Formula	Symmetry	Case	Method	Remark	Result	experiment
HfRb3S3	C2/m, no. 12	-	r2SCAN+rVV10	-	calculated Eg (direct) 0.72 eV; bandgap calculated with spin–orbit coupling (SOC) 0.50 eV	-
Cl6LiPuSc	P-31c, no. 163	-	HSE06 hybrid DFT	-	calculated Eg (direct) 0.77 eV	-
C20H16Cl2N4O8Pt	P-1	-	HSE06 hybrid DFT	-	calculated Eg (direct) 3.54 eV; bandgap calculated with spin–orbit coupling (SOC) 3.38 eV; calculated minimum vertical band gap in the presence of SOC 3.49 eV	-
CMgN3Sc	R3m, no. 160	-	HSE06 hybrid DFT	-	calculated Eg (direct) 4.80 eV	-
P4Se5	P21	-	HSE06 hybrid DFT	-	calculated Eg (direct) 2.33 eV	-
C10H8F6N8O	Cc, no. 9	-	HSE06 hybrid DFT	-	calculated Eg (direct) 4.05 eV; bandgap calculated with spin–orbit coupling (SOC) 4.05 eV	-
GeO6PbTe	P312, no. 149	-	HSE06 hybrid DFT	-	calculated Eg (direct) 3.83 eV; bandgap calculated with spin–orbit coupling (SOC) 3.33 eV	-
Na3TbEr2Te6	C2/m	-	r2SCAN+rVV10	4f levels left out	calculated Eg (direct) 2.10 eV; bandgap calculated with spin–orbit coupling (SOC) 1.15 eV; calculated minimum vertical band gap in the presence of SOC 1.96 eV	-
CoMg2O6W	P2_1/c, no. 14	-	HSE06 hybrid DFT	-	calculated Eg (direct) 3.59 eV; bandgap calculated with spin–orbit coupling (SOC) 3.48 eV	-
chalcopyrite AgInS2	I-42d	on the r2SCAN structure	mBJ	-	calculated Eg (direct) 1.53 eV	band gap = 1.86 eV (300 K, polarized electroreflectance)
C4H12O14P2Zn	P-1	-	HSE06 hybrid DFT	-	calculated Eg (direct) 6.55 eV; bandgap calculated with spin–orbit coupling (SOC) 6.24 eV	-
AgC2O6Pd	P-1, no. 2	-	HSE06 hybrid DFT	-	calculated Eg (direct) 1.89 eV	-
Sm3DyO6	R-3	-	HSE06 hybrid DFT	4f levels left out	calculated Eg (direct) 5.48 eV	-
HgMo2Te2Se2	P-3m1	-	HSE06 hybrid DFT	-	calculated Eg (direct) 1.34 eV	-
CaWO4·2H2O	C2/c	-	HSE06 hybrid DFT	-	calculated Eg (direct) 6.76 eV; bandgap calculated with spin–orbit coupling (SOC) 6.73 eV; calculated minimum vertical band gap in the presence of SOC 6.74 eV	-
Cm(OH)2F	P2_1/m, no. 11	-	HSE06 hybrid DFT	-	calculated Eg (direct) 5.68 eV; bandgap calculated with spin–orbit coupling (SOC) 4.86 eV	-